Calculated properties

formula; space group; system; method; remark; V/N [Å^3/atom]; observed
Ba2Ir3PtSn4; P-4m2; -; r²SCAN; -; 24; -
chalcopyrite GeMgSb2; -; -; r²SCAN; -; 31; -
TaWRhNi5; Amm2; -; r²SCAN+rVV10; -; 12; -
Al4CaGe2Pt; R-3m; -; r²SCAN; -; 20; -
N4PuSm2; Pbam; -; r²SCAN; -; 15; -
ZnHgTe2; P3m1; +1.5% biaxial strain in the (11-20) plane; r²SCAN; -; 33; -
Pd; Fm-3m; -; GGA-PBEsol; -; 15; volume = 14.71 Å³/atom (diffraction)
M'-O4TaY; -; -1% biaxial strain in the (010) plane; CHGNet 0.3.0 (machine-learned potential); -; 13; unstrained O4TaY (P2/c): volume = 12.21 Å³/atom (diffraction)
K8Po6Sr; I-42m; -; r²SCAN+rVV10; -; 40; -
VPb2; P6222; -; r²SCAN+rVV10; not the ground state; 24; -
Cs2RbBr3F6; C2/m; -; r²SCAN; -; 30; -
BaO9Sr2Ti3; P-3m1; +0.8% uniaxial strain along [11-20]; GGA-PBEsol; -; 12; -